Simulation summary

HgTl2O (R3m) by DFT-r2SCAN => incompressibility 21 GPa
beta-wolfram by DFT-r2SCAN => incompressibility 316 GPa [experimental value: W (bcc, Im-3m): bulk modulus = 300 GPa (single crystal, 298 K, derived from measured single-crystal elastic constants)]
tetragonal VOs2 (No. 141) by DFT-r2SCAN => incompressibility 334 GPa
monoclinic Sc3Cu2Ge4 (No. 12) by DFT-r2SCAN => incompressibility 104 GPa
Cs3SbSe3 (P213) by r²SCAN+rVV10 => incompressibility 13 GPa
triclinic C14H18N12NiO8 (No. 2) by r²SCAN+rVV10 => incompressibility 16 GPa
orthorhombic ordered Cd0.2Zn0.8Se0.8S0.2 (No. 44) by DFT-r2SCAN => incompressibility 64 GPa
CuGaF6 (R-3) by DFT-r2SCAN => incompressibility 52 GPa
orthorhombic Ca3Mg3Zn8 (No. 71) by DFT-r2SCAN => incompressibility 51 GPa
tetragonal ScY4N5 (No. 87) by DFT-PBEsol => incompressibility 176 GPa
tetragonal Y2Pd2In (No. 127), in the Np2Pd2In lattice by CHGNet 0.3.0 (machine-learned potential) (remark: doubtful: it relaxed to a cell whose proportions differ from the given one's by over 8%) => incompressibility 75 GPa
orthorhombic ZrV3C4 (No. 25) by DFT-PBEsol => incompressibility 201 GPa
rhombohedral Ag2Hg6BiSbO12 (No. 148) by SevenNet-l3i5+D3(BJ) (machine-learned potential) => incompressibility 54 GPa
Cu2InBSe4 (I-4) by DFT-PBEsol => incompressibility 77 GPa
monoclinic Ti2W5 (No. 12) by EAM (force field) => incompressibility 226 GPa
tetragonal PtZnAu2 (No. 139) by PET-OMAD-S (machine-learned potential) => incompressibility 161 GPa
triclinic scandium sesquitelluride (Sc2Te3) (No. 2) by r²SCAN+rVV10 => incompressibility 42 GPa
HfZr4 (Imma) by DFT-r2SCAN => incompressibility 98 GPa
orthorhombic dirubidium chromate (Rb2CrO4) (No. 62) by DFT-r2SCAN => incompressibility 28 GPa
MnP-type iron monoarsenide by DFT-r2SCAN => incompressibility 95 GPa [experimental value: bulk modulus = 113.5 GPa (orthorhombic MnP-type, powder, 300 K, x-ray diffraction in diamond anvil cell)]
rocksalt titanium(IV) carbide by DFT-r2SCAN => incompressibility 264 GPa [experimental value: bulk modulus = 242 GPa (NaCl structure, from elastic constants)]
hexagonal Sc3PdPt2In3 (No. 189) by DFT-r2SCAN => incompressibility 116 GPa
tetragonal LaRuIn5 (No. 123) by DFT-r2SCAN => incompressibility 74 GPa
Ru2SnSi (P4/mmm) by DFT-r2SCAN => incompressibility 221 GPa